r2SCAN + spin-orbit coupling run on La3MgGaSe7 (space group P63) finished: SO split-off energy = 0.42 eV, energy separation of the spin-split valence bands = 9 meV, valence-band linear Rashba/Dresselhaus spin-splitting coefficient = 0.18 eV Å, spin splitting Δ_CB = 11 meV
r2SCAN+rVV10 run on PtKPS4 (space group I4/mcm) finished: formation energy from the elements = -0.7 eV/atom
PET-OMAD-S (machine-learned potential) run on Al2PAs (space group R-3m) finished: formation energy from the elements = -0.3 eV/atom
r2SCAN+rVV10 shifted to the HSE06 gap run on BaLaAs2Se6 (space group P21/c) finished: refractive index n_b at 589 nm = 3.27, refractive index at 589 nm in a direction 42° from the a axis = 3.41, n(589 nm) at 46° from c = 3.94
r²SCAN run on amorphous Mo-Ni (35 at.% Ni, balance Mo) (remark: a learned potential made the glass; not converged) finished: absolute Seebeck coefficient at 300 K = 1.1 uV/K
r2SCAN with HSE06 band edges run on K3B6O10Br (space group R3m), substitutional barium on the potassium site finished: no-phonon line energy for hole trapping by the defect in charge state 0 = 5.52 eV, Franck–Condon shift for hole capture at charge 0 = 2.22 eV, average phonon energy ⟨ħω⟩ for hole trapping at a defect of charge 0 = 99 meV, Huang–Rhys factor (lower bound) for hole capture in the 0 charge state = 22.5, classical activation energy for non-radiative capture of a hole by the defect with charge 0 = 1.23 eV, peak photon energy emitted if hole capture by the 0 charge state is radiative = 3.30 eV
r2SCAN, for the best-conducting or the mean polarisation run on lacunar spinel Ta4GaSe8 (remark: above a zero of ε1 at 0.50 eV that is too damped to count) finished: energy ħω_pl of the lowest plasma resonance (highest-conductivity or mean polarisation) = 20.64 eV
r2SCAN+rVV10 run on C7H5NO5 (space group P-1) finished: shear modulus = 8.1 GPa, E = 21.3 GPa, Poisson's coefficient ν = 0.31, calculated density = 1.79 g/cc, modulus of hydrostatic compression = 15.8 GPa, universal anisotropy factor A_U = 16
r²SCAN run on CrB-type GaSc finished: average volume per atom = 20 Å^3/atom [experiment: volume = 19.98 Å³/atom (diffraction)]
r2SCAN+U run on MnSbO4 (space group Pbcn) finished: absolute local spin moment on Mn including SOC = 3.39 Bohr magnetons, net spin moment with SOC = 4.00 μB per formula unit
HSE06 + spin-orbit coupling run on P2S7 (space group P-1), electrons finished: absolute Seebeck coefficient S(T = 300 K) at doping level N = 1e+18 cm⁻³ = -582 uV/K, absolute Seebeck coefficient S(T = 300 K) at doping level N = 1e+19 cm⁻³ = -384 uV/K, absolute Seebeck coefficient S(T = 300 K) at doping level N = 1e+20 cm⁻³ = -190 uV/K, absolute Seebeck coefficient S(T = 300 K) at doping level N = 1e+21 cm⁻³ = -53 uV/K
r2SCAN shifted to the HSE06 gap run on Cu2NaRb3F9 (space group P-3m1) finished: calculated offset of the absorption onset above the band gap = 0.06 eV, direct absorption edge (α = 10 μm⁻¹) = 1.04 eV
r²SCAN run on PdMn5S8 (space group F-43m) finished: optical absorption per unit volume of a small spherical particle in water between 400 and 700 nm = 16 μm²/μm³, optical absorption per unit volume of a small spherical particle in water between 700 and 1350 nm = 8.6 μm²/μm³
HSE06 + spin-orbit coupling run on MgS0.0625Te0.9375/Hg0.0625Mg0.9375Te on CdTe(001) finished: conduction-band offset (Hg0.0625Mg0.9375Te minus MgS0.0625Te0.9375) = -0.0377 eV, valence-band offset (MgS0.0625Te0.9375 minus Hg0.0625Mg0.9375Te) = -0.0938 eV, calculated band gap E_g of MgS0.0625Te0.9375 = 2.81 eV, calculated band gap E_g of Hg0.0625Mg0.9375Te = 2.68 eV
r²SCAN run on InRh2Nb2Sb (space group I-42d) finished: in-plane (ab) hole effective mass = 0.28 m_e, hole mass parallel to the c-axis = 1.5 m_e
r2SCAN-L run on Ag2AuMg3 (space group P4/mmm) finished: R(589 nm) = 82.61 %, RI at 589 nm = 1.303, extinction coefficient at 589 nm = 4.966, RI at 193 nm = 0.724, extinction coefficient at 193 nm = 1.303
r²SCAN run on Pd2NiCa2 (space group Cmce) finished: Allen-Dynes logarithmic average frequency ω_ln calculated with the r2SCAN functional = 10.6 meV, λ × mean-squared phonon energy = 27.6 meV²
r2SCAN+rVV10 run on ordered PbBr1.5Cl0.5 (space group P3m1) finished: shortest Pb–Cl bond length = 2.91 Å, shortest Pb–Br bond length = 3.04 Å
r²SCAN run on Y6O (space group Pnma) finished: net spin moment = 0.0 μB/atom
r²SCAN run on Ir4Al8B (space group I41/acd) finished: Fermi-level density of states g(E_F) in the presence of SOC = 0.32 per eV per atom, atomisation energy per atom including spin-orbit effects = 5.47 eV/atom
r2SCAN+U run on V2HfScO6 (space group P1) finished: stiffness coefficient c24 = 5.9 GPa, stiffness coefficient c25 = -3.5 GPa, stiffness coefficient c26 = -1.0 GPa, stiffness coefficient c34 = -5.4 GPa, stiffness coefficient c35 = -2.2 GPa, stiffness coefficient c36 = 0.2 GPa
r2SCAN+rVV10 run on hexagonal Ho(10-10)/tetragonal BaTe2(101) finished: minimum distance across the interface d_min = 2.91 Å
r²SCAN run on Pt3Rh2V (space group Fddd) finished: electric field gradient (EFG) V_zz at vanadium nuclei = 1.11 ×10²¹ V/m², V NQCC (absolute value) = 1.39 MHz, V NQR frequency ν_NQR (highest line) = 0.297 MHz, electric field gradient (EFG) V_zz at rhodium nuclei = 1.19 ×10²¹ V/m²
r2SCAN+rVV10 run on RhBaSb2 (space group Cmcm) finished: reflectance (λ = 450 nm) = 40 %, reflectance (λ = 550 nm) = 44 %, reflectance (λ = 633 nm) = 46 %, reflectance (λ = 650 nm) = 47 %